Computed values

When Sc<sub>2</sub>TiAs<sub>3</sub> (space group I4/mmm) is calculated with r²SCAN, the elastic constant (C11) is 180 GPa, the elastic constant (C12) is 80.2 GPa, the elastic constant (C13) is 34.9 GPa, the elastic constant (C33) is 235 GPa, the elastic constant (C44) is 50.9 GPa and the elastic constant (C66) is 95.5 GPa.
We ran optPBE-vdW on Sc4FeCo (space group P4/mmm) and found that its volume is 18.8 Å³/atom.
We ran r²SCAN on LaRu<sub>4</sub>Sb<sub>12</sub> (space group Im-3) and found that its interband ε2 (0.5 eV) is 8.8, its interband ε2 (0.75 eV) is 3.6, its interband ε2 (1 eV) is 5.7, its interband ε2 (1.25 eV) is 8.2, its interband ε2 (1.5 eV) is 19 and its interband ε2 (2 eV) is 24.
We ran PET-MAD-S 1.6 (machine-learned potential) on Mg<sub>3</sub>BeS<sub>4</sub> (space group R-3m) and found that its lowest optical phonon at the zone centre (negative if imaginary) is -212.0 cm⁻¹.
When CdZn<sub>3</sub>GeO<sub>6</sub> (space group R3m) is calculated with HSE06, the electron effective mass is 0.21 m_e.
We ran HSE06 on SrPd<sub>2</sub>Sn<sub>2</sub> (space group C2/m) and found that its volume is 24.0 Å³/atom.
We ran HSE06 on Cs<sub>2</sub>Li<sub>4</sub>UO<sub>6</sub> (space group P-3m1) and found that its computed band gap is 4.09 eV.
When CaIrAl (space group Pnma) is calculated with r²SCAN, the nearest neighbours (Ir–Al) is 2.55 Å and the nearest neighbours (Ca–Ir) is 2.97 Å.
When Y<sub>2</sub>Ni (space group P3m1) is calculated with r²SCAN, the magnetic moment is 0.21 μB/atom.
When VMo<sub>3</sub>Se<sub>8</sub> (space group P-6m2) is calculated with r2SCAN+DMFT at 600 K with a fixed double counting, the magnetic ions' share of the states at the poorer edge of the gap by DMFT, taken as 0 if there is no gap or a wide band sets it is 0.00 %.
We ran PBEsol on CdWN<sub>2</sub> (space group P6<sub>3</sub>/mmc) and found that its volume is 11.2 Å³/atom.
We ran r²SCAN on TaNiIrAl (space group F-43m) and found that its permittivity at 633 nm (ε1) is 14 and its permittivity at 633 nm (ε2) is 26.
We ran PET-OMAD-S (machine-learned potential) on ordered Ge<sub>0.25</sub>Si<sub>0.75</sub>O<sub>2</sub> (space group P2/m) and found that its shear modulus (Hill average) is 187.4 GPa, its Young's modulus (Hill average) is 456.0 GPa, its Poisson's ratio (Hill average) is 0.216, its longitudinal speed of sound in a polycrystal is 10.40 km/s, its transverse speed of sound in a polycrystal is 6.258 km/s and its elastic Debye temperature is 1020 K.
We ran HSE06+BSE on 2H-barium nickelate (-1% biaxial strain in the (11-20) plane) and found that its energy of the lowest bright exciton is 2.840 eV.
When a Mo substitutional on Ti (Mo<sub>Ti</sub>) in Heusler TiPd<sub>2</sub>Al (on 1 of 8 sublattice sites) is calculated with BEEF-vdW, the density of states within about 0.4 eV of the Fermi level is 0.808 states/eV per atom.
We ran HSE06 on MgInAlSnSb<sub>4</sub> (space group I-4) and found that its computed least direct gap is 1.07 eV.
We ran r²SCAN on Sc<sub>3</sub>AsSe<sub>2</sub> (space group Immm) and found that its reflectance (450 nm) is 25 %, its reflectance (550 nm) is 19 %, its reflectance (633 nm) is 15 % and its reflectance (650 nm) is 15 %.
We ran r2SCAN+rVV10 on Hg2GeSiAs4 (space group I-4) and found that its bulk modulus is 67 GPa.
We ran r2SCAN+rVV10 on YPSe<sub>3</sub>S (space group P-1) and found that its rms displacement at 298 K (Y, a) is 0.105 Å, its rms displacement at 298 K (Y, b) is 0.121 Å, its rms displacement at 298 K (Y, c) is 0.141 Å, its rms displacement at 298 K (P, a) is 0.104 Å, its rms displacement at 298 K (P, b) is 0.108 Å and its rms displacement at 298 K (P, c) is 0.130 Å.
We ran r²SCAN on amorphous 47.3B<sub>2</sub>O<sub>3</sub>-31.2Al<sub>2</sub>O<sub>3</sub>-21.4ZnO (mol%) (remark: a learned potential made the glass) and found that its static dielectric constant is 6.264.
When SrP<sub>2</sub>Se<sub>6</sub> (space group P1) is calculated with r²SCAN, the computed band gap is 1.17 eV.
When Al on Zn's site in ZnTi(BO3)2 (space group P21/c) is calculated with r2SCAN with HSE06 band edges (remark: further charges may be stable), the transition level above valence band (+1/0) is 3.37 eV and the transition level below conduction band (+1/0) is 1.01 eV.
We ran r2SCAN+U on CoIn2O4 (space group Fd-3m) and found that its vibrational free energy (50 K) is 60 meV/atom, its vibrational free energy (100 K) is 58 meV/atom, its vibrational free energy (200 K) is 49 meV/atom, its vibrational free energy (298 K) is 31 meV/atom, its vibrational free energy (600 K) is -59 meV/atom and its vibrational free energy (1000 K) is -236 meV/atom.
We ran r2SCAN+rVV10 on Sr<sub>3</sub>Si<sub>2</sub>P<sub>4</sub> (space group C2/c) (T/K = 600) and found that its lattice thermal conductivity is 1.8 W/(m K), its isotopically pure lattice thermal conductivity is 1.8 W/(m K), its lattice thermal conductivity in 100 nm grains is 1.3 W/(m K), its lattice thermal diffusivity is 1.1 mm²/s, its isochoric heat capacity is 1.62 MJ/(m³ K) and its heat capacity weighted anharmonic linewidth percent of frequency is 2.8.
When NaBa<sub>3</sub>PdO<sub>6</sub> (space group R-3c) is calculated with r²SCAN, the shear modulus is 43.2 GPa, the Young's modulus is 112 GPa, the Poisson ratio is 0.29, the density is 6.04 g/cm³, the hydrostatic bulk modulus is 90.4 GPa and the universal anisotropy index is 0.04.
We ran SevenNet-0 (machine-learned potential) on Ba<sub>2</sub>CuAs (space group Fm-3m) and found that its volume is 31.9 Å³/atom.
When Li14P2N6O3 (space group P-3) is calculated with TPSS, the hole mass (harmonic mean over directions) is 2.346 m_e.
When CsTlZn<sub>2</sub>Cl<sub>8</sub> (space group R-3) is calculated with r2SCAN+rVV10, the computed band gap is 1.75 eV.
When Pd3Al (space group Cmmm) is calculated with r²SCAN, the formation energy is -0.57 eV/atom.
When Y10RuAl3 (P63/mmc) is measured, the volume is 27.28 Å³/atom (293 K, diffraction). When Y<sub>10</sub>RuAl<sub>3</sub> (space group P6<sub>3</sub>/mmc) is calculated with r²SCAN, the volume is 27.5 Å³/atom.
When amorphous Zn60In30W10 oxide is calculated with r2SCAN+rVV10 (remark: a learned potential made the glass; this method failed its lab check; its conductivities tend to be low), the Allen-Feldman thermal conductivity (600 K) is 0.799 W/(m K).
When a neutral Au-on-Sn antisite (site 2 of 5) in PdAu3Cu3Sn5 (space group Cm) (36-atom cell) is calculated with r²SCAN, the density of states within about 0.4 eV of the Fermi level is 0.385 states/eV per atom.